B2 HfCo in Pm3̄m / DFT (r2SCAN) / crystallographic density D_x 12.39 g/cm³ / energy above the lowest-energy combination of other phases -169 meV/atom / cohesive energy of the solid 5.96 eV per atom / Fermi-level density of states 0.38 per eV per atom
rock salt ScP in Fm3̄m / anisotropic Eliashberg theory in r2SCAN / superconducting transition temperature from anisotropic Eliashberg theory in r2SCAN, including any correction for spin-orbit coupling 0.0 K
Sb4 V1 in C2/c / DFT (r2SCAN) (remark: doubtful: it relaxed to a cell whose proportions differ from the given one's by over 8%) / lowest optical-branch frequency at the BZ center (negative for an imaginary mode) 50.22 1/cm
film of Ga₂AsP(112) [zincblende (110)] on CuGaSe₂(110), fit 2 / hybrid DFT (HSE06) (remark: not checked against measurements) / valence band offset ΔE_v (positive if lower in CuGaSe₂) 0.08 eV / conduction band offset ΔE_c (positive if lower in CuGaSe₂) 0.47 eV
a-Zr₀.₅₁Si₀.₃₅Hf₀.₁₄O₂ / r2SCAN+rVV10 (remark: a learned potential made the glass) / mass density ρ_m 4.89 g/cm³
Ru7Ir in Fmm2 / hybrid DFT (HSE06) (remark: doubtful: it includes the strain energy of another functional's geometry) / formation enthalpy -0.02 eV per atom
amorphous La2O3, V on La's site, mean over sites / hybrid DFT (HSE06) (remark: this method failed its lab check; a learned potential made the glass) / trap level E_t − E_v (+2/+1) 2.51 eV / trap depth E_c − E_t (+2/+1) 2.25 eV / trap level E_t − E_v (+1/0) 3.22 eV / trap depth E_c − E_t (+1/0) 1.53 eV / trap level E_t − E_v (0/-1) 4.05 eV / trap depth E_c − E_t (0/-1) 0.71 eV
Na2In2GeS6 in Cc / vdW-DF-cx / cell volume per atom 25.2 Å3/atom [experiment: volume = 25.07 Å³/atom (293 K, diffraction)]
NaBa2OsO6 in Fm-3m, (100) surface, ending in half a plane of Ba over O / DFT (r2SCAN) / work function φ 2.50 eV
Al1 Li1 N2 Sr1 in P2₁/c / an estimate of Ce³⁺'s light (PBEsol ΔSCF and a learned potential's force constants) / predicted Stokes shift ΔS of the Ce³⁺ activator 0.22 eV / estimated spectral width of each of the two luminescence bands of trivalent cerium at 300 K 199 meV
Al5 As1 P2 Sb2 in R3m / DFT-PBEsol / cell volume per atom 24.2 Å3/atom
Mg1 O1 Sc3 in Pm3̄m / DFT (r2SCAN) / formation enthalpy -1.32 eV per atom
Cu6 La1 Zn6 in Immm / DFT (r2SCAN) / width of the hyperbolic region 0.00 eV / average interband dielectric loss factor ε″ over the 800–2500 nm band 58
Cd1 Cu2 Ge1 Se2 Te2 in Fmm2, indium incorporated on the cadmium sublattice, in the growth regime where the defect forms most readily / r2SCAN+rVV10 with HSE06 band edges / formation energy at the VBM for charge state +1 0.03 eV / formation energy at the VBM for charge state 0 0.62 eV
Al4 C4 Th1 in P3̄m1 / DFT (r2SCAN) / shear elastic modulus 113 GPa / elastic modulus (E) 272 GPa
Bi1 Cd3 I3 in Pm / BEEF-vdW / formation enthalpy -0.51 eV per atom
B2 Ba1 Hf1 O6 in R3̄c / DFT (r2SCAN) / avg. Bader vol. (Ba) 24.5 Å^3 / avg. Bader vol. (Hf) 9.8 Å^3 / avg. Bader vol. (B) 1.6 Å^3 / avg. Bader vol. (O) 15.4 Å^3
Pd1 Pt2 Sb2 in R3̄m, uniaxial strain ε = -1% along [11̄00] / optB86b-vdW / density of states within about 0.2 eV of the Fermi energy 0.372 states/eV per atom
In2 La6 Sb1 in P6̄2m / DFT (r2SCAN) / per-atom electron population of the occupied La(5d) states 2.1 / occupied La 5d band center relative to the Fermi level -1.28 eV / per-atom electron population of the occupied La(4f) states 0.1 / occupied La 4f band center relative to the Fermi level -0.95 eV / per-atom electron population of the occupied In(5s) states 1.2 / occupied In 5s band center relative to the Fermi level -5.07 eV
O6 Pd1 Sr4 in R3̄c, at a temperature of 600 K / DFT (r2SCAN) / cubic force at classical thermal amplitudes (% of harmonic) 22 / Γ_4ph as a percentage of Γ_total for heat-carrying phonons 10 / percentage contribution of tunneling to thermal conductivity 24
Hf29 N18 O32 Ti1 in Cm / DFT (r2SCAN) / formation enthalpy -3.03 eV per atom
In2 Mg3 Zn2 in C2/m / DFT (r2SCAN) / reflectance trough wavelength 720 nm / reflectance at the dip 72 %
As4 Cd1 In4 Se1 in R3m, electrons in the conduction band / r2SCAN + spin-orbit coupling (remark: The undoped crystal's own electrons and holes change the coefficient by 10 μV/K or more up to 10¹⁸ per cm³ at 600 K and up to 10¹⁸ at 900 K, and the second set's often at heavier doping and lower temperature too. Those values hang on the gap, and on giving electrons and holes the same relaxation time. r2SCAN usually makes a gap too narrow. HSE06 gives these bands a gap of 0.35 eV) / (S²σ/τ)_max at T = 300 K subject to abs(S) ≥ 100 μV/K 0.44 ×10¹⁰ W/(m K² s) / (S²σ/τ)_max at T = 600 K subject to abs(S) ≥ 100 μV/K 1.5 ×10¹⁰ W/(m K² s) / (S²σ/τ)_max at T = 900 K subject to abs(S) ≥ 100 μV/K 3.2 ×10¹⁰ W/(m K² s)
Ba2 Cu1 Sn3 in Fmmm / DFT (r2SCAN) / EFG tensor eigenvalue V_zz for Cu 3.60 ×10²¹ V/m² / EFG asymmetry (Cu) 0.05 / absolute value of eQV_zz/h at the copper nucleus 19.1 MHz / highest nuclear quadrupole resonance frequency of copper 9.57 MHz